Computed values

DFT-PBE run on hcp Mg in P63/mmc, +1.5% biaxial strain in the (0001) plane finished: lowest ω_opt(Γ) (< 0 if imaginary) = 156.6 cm^-1
r2SCAN+rVV10 run on RuI2F4 in C2/m finished: density ρ = 5.32 g/cm³, decomposition energy (negative if stable) = 37 meV per atom, cohesion energy = 3.23 eV per atom
r2SCAN+rVV10 run on LiRaBi in P63/mmc finished: volume = 35.4 A^3/atom
PET-OMat-S (machine-learned potential) run on rock-salt zirconium mononitride, (001) plane strained biaxially by -1.5% finished: volume = 11.9 A^3/atom; vs measured: unstrained ZrN (Fm-3m): volume 11.99 Å³/atom (diffraction)
DFT-r2SCAN run on orthorhombic strontium cerium oxide finished: formation enthalpy = -3.43 eV per atom; vs measured: formation enthalpy -1687 kJ/mol (298.15 K, solution calorimetry in HCl + KI)
r2SCANh run on LuCuS2 in P3m1 finished: calculated direct band gap = 3.05 eV, density ρ = 6.43 g/cm³, decomposition energy (negative if stable) = -17 meV per atom
DFT-r2SCAN run on TlBa2NbO6 in C2/m finished: ε∞ (r2SCAN) = 5.12
evGW0 run on rutile SnO2 in P42/mnm finished: calculated bandgap = 3.26 eV; vs measured: band gap 3.6 eV (tetragonal)
DFT-r2SCAN run on HfWO4 in Pc (remark: doubtful: it includes the strain energy of another functional's geometry) finished: formation enthalpy = -2.78 eV per atom
DFT-PBE run on disodium dithionate in Pnnm finished: calculated direct band gap = 5.00 eV
DFT-r2SCAN run on Hf2SiTe2 in R-3m finished: net spin moment = 0.00 Bohr magnetons per atom
HSEsol run on Ga2ScInN4 in P4mm finished: calculated bandgap = 1.82 eV